| formula | symmetry | case | method | result | observed |
|---|---|---|---|---|---|
| OSSr₂ | P4/mmm | - | PBEsol | Hill shear modulus 42.53 GPa; aggregate Young's modulus Y (VRH) 104.5 GPa; maximum zone-centre phonon frequency ω_max of the modelled cell 287.2 cm^-1; polycrystalline Poisson's ratio ν (Hill average) 0.228; speed of sound (longitudinal, polycrystalline) 5.388 km/s; v_t (polycrystal) 3.199 km/s | - |
| ClFNa₂ | P4/mmm | - | PBEsol | Hill shear modulus 19.19 GPa; aggregate Young's modulus Y (VRH) 47.87 GPa; maximum zone-centre phonon frequency ω_max of the modelled cell 294.6 cm^-1; polycrystalline Poisson's ratio ν (Hill average) 0.247; speed of sound (longitudinal, polycrystalline) 4.975 km/s; v_t (polycrystal) 2.882 km/s | - |
| CaMgO₆Si₂ | R-3 | - | PBEsol | Hill shear modulus 77.70 GPa; aggregate Young's modulus Y (VRH) 195.1 GPa; second-order elastic constant C11 360.7 GPa; second-order elastic constant C12 90.90 GPa; second-order elastic constant C13 32.64 GPa | CaMgO6Si2 (diopside, C2/c): Young's modulus 170 GPa (sintered bioceramic); CaMgO6Si2 (pyroxene, C2/c): shear modulus 67 GPa (300 K) |
| AlC₂Zr | R-3m | - | PET-OMat-S (machine-learned potential) | Hill shear modulus 66.14 GPa; aggregate Young's modulus Y (VRH) 176.6 GPa; second-order elastic constant C11 335.1 GPa; second-order elastic constant C12 105.4 GPa; second-order elastic constant C13 115.7 GPa; second-order elastic constant C33 267.1 GPa | - |
| zircon LuO₄V | - | - | PET-OMAD-S (machine-learned potential) | Hill shear modulus 48.74 GPa; aggregate Young's modulus Y (VRH) 127.6 GPa; second-order elastic constant C11 195.1 GPa; second-order elastic constant C12 61.25 GPa; second-order elastic constant C13 60.38 GPa; second-order elastic constant C33 256.6 GPa | - |
| P₃SbY₄ | Pm-3m | - | PBEsol | Hill shear modulus 53.92 GPa; aggregate Young's modulus Y (VRH) 132.8 GPa; maximum zone-centre phonon frequency ω_max of the modelled cell 246.7 cm^-1; mixing energy relative to YSb and YP in the Fm-3m structure 91.74 meV atom⁻¹; polycrystalline Poisson's ratio ν (Hill average) 0.232; speed of sound (longitudinal, polycrystalline) 5.562 km/s | - |
| NaS₂Sc | R-3m | - | PBEsol | Hill shear modulus 36.58 GPa; aggregate Young's modulus Y (VRH) 90.14 GPa; second-order elastic constant C11 122.1 GPa; second-order elastic constant C12 31.79 GPa; second-order elastic constant C13 29.39 GPa | - |
| LaZn | Pm-3m | same cell size and shape as MgLa | MACE-MPA-0 (machine-learned potential) | Hill shear modulus 17.83 GPa; aggregate Young's modulus Y (VRH) 44.71 GPa; second-order elastic constant C11 51.59 GPa; second-order elastic constant C12 19.69 GPa; second-order elastic constant C44 19.20 GPa; polycrystalline Poisson's ratio ν (Hill average) 0.254 | - |
| CaGe₂MgO₆ | R-3 | - | PBEsol | Hill shear modulus 63.32 GPa; aggregate Young's modulus Y (VRH) 160.1 GPa; second-order elastic constant C11 287.5 GPa; second-order elastic constant C12 84.81 GPa; second-order elastic constant C13 35.57 GPa | - |
| c-BN | - | - | GFN1-xTB (tight binding) | Hill shear modulus 359.4 GPa; aggregate Young's modulus Y (VRH) 824.7 GPa; second-order elastic constant C11 752.0 GPa; second-order elastic constant C12 208.6 GPa; second-order elastic constant C44 433.4 GPa; polycrystalline Poisson's ratio ν (Hill average) 0.147 | shear modulus 409 GPa (cubic, isotropic average), Young's modulus 850 GPa (cubic, ceramic, 298 K), C11 820 GPa, C12 190 GPa (cubic, 298 K), C44 480 GPa (cubic), Poisson's ratio 0.12 (single crystal, dense-aggregate value from single-crystal elastic constants) |
| D022 Al₃Nb | - | - | PET-OMAD-S (machine-learned potential) | Hill shear modulus 85.34 GPa; aggregate Young's modulus Y (VRH) 205.1 GPa; second-order elastic constant C11 211.2 GPa; second-order elastic constant C12 104.9 GPa; second-order elastic constant C13 35.80 GPa; second-order elastic constant C33 256.2 GPa | - |
| B₆TiV₂ | R-3m | - | PET-OMAD-S (machine-learned potential) | Hill shear modulus 231.4 GPa; aggregate Young's modulus Y (VRH) 531.3 GPa; maximum zone-centre phonon frequency ω_max of the modelled cell 953.4 cm^-1; mixing energy relative to TiB₂ and VB₂ in the P6/mmm structure 2.937 meV atom⁻¹; polycrystalline Poisson's ratio ν (Hill average) 0.148; speed of sound (longitudinal, polycrystalline) 10.56 km/s | - |
| Al₄As₃Sb | P3m1 | - | PET-OMAD-S (machine-learned potential) | Hill shear modulus 31.33 GPa; aggregate Young's modulus Y (VRH) 80.40 GPa; second-order elastic constant C11 104.0 GPa; second-order elastic constant C12 43.96 GPa; second-order elastic constant C13 33.82 GPa; second-order elastic constant C33 125.5 GPa | - |
| Al₂InN₄Sc | I-4 | - | PET-MAD-S 1.6 (machine-learned potential) | Hill shear modulus 80.05 GPa; aggregate Young's modulus Y (VRH) 207.8 GPa; second-order elastic constant C11 241.5 GPa; second-order elastic constant C12 139.7 GPa; second-order elastic constant C13 142.6 GPa; second-order elastic constant C33 211.9 GPa | - |
| NbO | Pm-3m | - | PET-OMAD-S (machine-learned potential) | Hill shear modulus 117.3 GPa; aggregate Young's modulus Y (VRH) 302.0 GPa; second-order elastic constant C11 474.5 GPa; second-order elastic constant C12 117.4 GPa; second-order elastic constant C44 88.01 GPa; polycrystalline Poisson's ratio ν (Hill average) 0.287 | - |
| zinc-blende BeSe | F-43m | under 8 GPa | LDA | Hill shear modulus 61.61 GPa; aggregate Young's modulus Y (VRH) 156.5 GPa; second-order elastic constant C11 170.0 GPa; second-order elastic constant C12 85.42 GPa; second-order elastic constant C44 79.30 GPa | - |
| ZnTe | F-43m | - | PBEsol | Hill shear modulus 24.15 GPa; aggregate Young's modulus Y (VRH) 62.75 GPa; second-order elastic constant C11 72.94 GPa; second-order elastic constant C12 41.61 GPa; second-order elastic constant C44 32.29 GPa | shear modulus 23.4 GPa, Young's modulus 61.1 GPa, C11 71.3 GPa (cubic), C12 40.78 GPa (cubic, single crystal, 298 K, constant E), C44 31.2 GPa (cubic) |
| Li4IBr3 | Pm-3m | - | PET-OMAD-S (machine-learned potential) | Hill shear modulus 17.32 GPa; aggregate Young's modulus Y (VRH) 43.15 GPa; maximum zone-centre phonon frequency ω_max of the modelled cell 298.8 cm^-1; mixing energy relative to LiBr and LiI in the Fm-3m structure 21.38 meV atom⁻¹; polycrystalline Poisson's ratio ν (Hill average) 0.245; speed of sound (longitudinal, polycrystalline) 3.669 km/s | - |
| ClILi₂ | P4/mmm | - | PBEsol | Hill shear modulus 16.81 GPa; aggregate Young's modulus Y (VRH) 41.59 GPa; maximum zone-centre phonon frequency ω_max of the modelled cell 333.0 cm^-1; polycrystalline Poisson's ratio ν (Hill average) 0.237; speed of sound (longitudinal, polycrystalline) 3.790 km/s; v_t (polycrystal) 2.225 km/s | - |
| AlInP₂ | P-4m2 | +1.6% uniaxial strain parallel to [110] | PBEsol | Hill shear modulus 37.94 GPa; aggregate Young's modulus Y (VRH) 97.33 GPa; energy relative to the unstrained structure 1.285 meV atom⁻¹; applied uniaxial stress (σ > 0 for tension) 1.158 GPa; polycrystalline Poisson's ratio ν (Hill average) 0.283 | - |
| GeHf₂Ni₂Sn | P-4m2 | - | PET-OMAD-S (machine-learned potential) | Hill shear modulus 73.23 GPa; aggregate Young's modulus Y (VRH) 186.7 GPa; maximum zone-centre phonon frequency ω_max of the modelled cell 251.0 cm^-1; mixing energy relative to HfNiSn and HfNiGe in the F-43m structure 23.27 meV atom⁻¹; polycrystalline Poisson's ratio ν (Hill average) 0.275; speed of sound (longitudinal, polycrystalline) 4.707 km/s | - |
| hcp Re | P6₃/mmc | under 2 GPa | PET-OMAD-S (machine-learned potential) | Hill shear modulus 134.2 GPa; aggregate Young's modulus Y (VRH) 355.2 GPa; second-order elastic constant C11 515.7 GPa; second-order elastic constant C12 253.1 GPa; second-order elastic constant C13 242.0 GPa; second-order elastic constant C33 515.1 GPa | Re (P63/mmc) at ambient pressure: C11 612.5 GPa (single crystal, 298 K), C12 270 GPa (single crystal, 298 K), C33 682.7 GPa (single crystal, 300 K); Re (hcp, P63/mmc) at ambient pressure: shear modulus 179 GPa (298 K), Young's modulus 470 GPa (298 K); Re (hexagonal, P63/mmc) at ambient pressure: C13 195.9 GPa (single crystal, 293 K, ultrasonic) |
| B₂LaMo₂ | I4/mmm | - | PET-OMat-S (machine-learned potential) | Hill shear modulus 59.91 GPa; aggregate Young's modulus Y (VRH) 149.2 GPa; second-order elastic constant C11 179.6 GPa; second-order elastic constant C12 123.6 GPa; second-order elastic constant C13 36.24 GPa; second-order elastic constant C33 154.1 GPa | - |
| CN₂SnTi₂ | P3m1 | - | MACE-MPA-0 (machine-learned potential) | Hill shear modulus 77.62 GPa; aggregate Young's modulus Y (VRH) 206.0 GPa; second-order elastic constant C11 373.1 GPa; second-order elastic constant C12 163.7 GPa; second-order elastic constant C13 110.4 GPa; second-order elastic constant C33 296.4 GPa | - |